Simulation summary

According to DFT (r2SCAN), an Au/CdZnTe₂(110) stack has a specific interfacial energy of 0.64 J m⁻². According to DFT (r2SCAN), LaBiO₃ (space group R3c) has a max. polar LO freq. of 548 cm-1. At the r2SCAN+rVV10 level, ordered W₀.₂₅Mo₀.₇₅Te₀.₅SeS₀.₅ (space group P3m1) shows a K_0 of 51 GPa. According to r2SCAN+rVV10 shifted to the HSE06 gap, LiReO₂F₄ (space group P-42₁m) has an ordinary-ray index of refraction at a wavelength of 589 nm of 1.85 and an index of refraction along c at a wavelength of 589 nm of 1.83. At the DFT (r2SCAN) level, β-silver metavanadate (space group Cm) shows an average frequency weighted by the Ag partial VDOS of 84 cm-1, an average frequency weighted by the V partial VDOS of 360 cm-1 and an average frequency weighted by the O partial VDOS of 420 cm-1. At the DFT (r2SCAN) level, AcNp₂O₈ (space group C2/m) shows a DOS at E_F with SOC of 0.71 per eV per atom. At the DFT (r2SCAN) level, Sc₂CBi (space group P6₃/mmc) shows a K_0 of 97 GPa. At the hybrid DFT (HSE06) level, barium dititanate (BaTi₂O₅) (space group C2) shows an average volume per atom of 12.7 Å³ per atom. In the lab, BaTi2O5 (C2) shows a volume of 12.70 Å³/atom (293 K, diffraction).